| Crystal | Space group | System | lab value | Method | Remark | Result |
|---|---|---|---|---|---|---|
| NaAlS2 | Cc | - | - | r²SCAN+rVV10 | without LO-TO splitting | maximum zone-center phonon frequency (no LO-TO splitting) 526 cm⁻¹ |
| Al2Mg6Pd | P-62m, hexagonal | - | - | PBE | - | magnetic moment per atom 0.0 μ_B/atom |
| CuMoO4 | P-1 | - | - | r2SCAN | - | enthalpy of formation -1.6 eV/atom |
| C2ScTa | R-3m, rhombohedral | - | - | PBEsol | - | line resistivity at 8 nm linewidth and 300 K (square cross-section) 46.8 μΩ cm |
| MoSTe | P-3m1 | sheet, 2 layers | - | PET-OMat-S+D3(BJ) (machine-learned potential) | - | cleavage energy Ecl 0.5 J/m² |
| CsTaF6 | R-3 | gap: G0W0 | - | the Bethe-Salpeter equation (on r²SCAN's bands, from G0W0's gap) | - | calculated first bright exciton energy (based on the G0W0 gap) 7.80 eV |
| AlTi | P-6m2, hexagonal | superlattice, 3/3 stacking | - | PBE | - | N(E) within ~0.4 eV of EF 0.946 states/eV per atom |
| B4CaO7 | Pmn21, orthorhombic | - | - | r2SCAN | - | calculated density 3.35 g cm⁻³; decomposition energy (negative if stable) 6 meV atom⁻¹; E_coh per atom 6.69 eV/atom |
| Cs2FNO3 | Cm, monoclinic | - | - | at 0 K, r²SCAN | - | largest component of the clamped Pockels tensor 2.29 pm/V; clamped Pockels figure of merit n³r maximised over direction 8.0 pm/V; maximum clamped n³r/ε (ε along the applied field) 1.25 pm/V |
| cubic InP | F-43m, cubic | temperature: 300, bands: hse06, carriers: electrons, doping: 19 | electron mobility 4500 cm²/(V s) (zincblende, 300 K) | AMSET (r²SCAN's bands fitted to HSE06's, with spin-orbit coupling) | - | μe (AMSET, 300 K) 2613 cm² V⁻¹ s⁻¹; AMSET-calculated n-type mobility at 300 K along the axis with the second-highest mobility 2613 cm² V⁻¹ s⁻¹; POP share of the total electron scattering rate at 300 K (pure crystal) 96 %; polar optical phonon scattering rate of electrons in the pure crystal at 300 K 6.9 per ps; electron mobility at n = 10¹⁹ cm⁻³ and 300 K (AMSET) 970 cm² V⁻¹ s⁻¹; electrical conductivity σ calculated with AMSET for 10¹⁹ cm⁻³ electron doping at 300 K 1555 S/cm |
| AlCu2Pt | I-4m2, tetragonal | - | - | PBEsol | - | lowest zone-center optical phonon frequency (negative if imaginary) 111.7 cm⁻¹; ab-plane electron-phonon resistivity at 300 K 8.294 μΩ cm; phonon-induced electrical resistivity in the c direction at 300 K 4.808 μΩ cm; e-ph coupling constant 0.270; electronic mean free path ℓ at 300 K 15.42 nm |
| Br2Cl4K2Se | I4/m, tetragonal | - | - | r²SCAN+rVV10 | - | calculated density 3.07 g cm⁻³; decomposition energy (negative if stable) 2 meV atom⁻¹; E_coh per atom 2.67 eV/atom |
| AgO2Sc | P63/mmc, hexagonal | - | AgO2Sc (R-3m): optical gap 3.8 eV (powder, diffuse reflectance) | HSE03 | - | calculated bandgap 3.4 eV |
| AsBrZr | - | sheet, bilayer, 180° twist, As on top of Br | - | PBE+D3(BJ) | - | binding energy per unit area between the two layers 0.267 J/m² |
| ordered InBr0.5I0.5 | Amm2, orthorhombic | sheet, thickness 1 layer | - | LDA | - | cleavage energy Ecl 0.5 J/m² |
| rocksalt FLi | - | - | volume 8.17 Å³/atom (diffraction) | WC | - | atomic volume 8 Å^3/atom |
| Ca3La8Ni8 | R-3m, rhombohedral | - | - | r2SCAN | - | magnetic moment per atom 0.0 μ_B/atom |
| Cl4Fe2O | C2/m, monoclinic | - | - | r²SCAN+U+rVV10 | - | site magnetic moment (max.) 3.58 μB; magnetization 0.00 T; E(lowest non-FM order) − E(FM) -195 meV per magnetic atom |
| Ba3PbS4 | I4/mmm, tetragonal | - | - | HSE06 | - | calculated bandgap 2.6 eV |
| Hg3S3Se | P-1, triclinic | - | - | r²SCAN+rVV10 | - | magnetic moment per atom 0.0 μ_B/atom |
| Au3Cs | P6/mmm, hexagonal | - | - | PBE | - | atomic volume 35 Å^3/atom |
| TlAgCa2O4 | Cmmm | - | - | r2SCAN | - | magnetic moment per atom 0.0 μ_B/atom |
| Mg2IrPt | Fm-3m | - | - | phonons alone in PBEsol, at 300 K | - | electron mean free path at 300 K 33.8 nm |
| β-BeO | - | sheared by +0.75% between the [100] and [001] axes | unstrained BeO (wurtzite, P63mc): band gap 10.6 eV | revPBE+D3 | - | calculated bandgap 7.3 eV |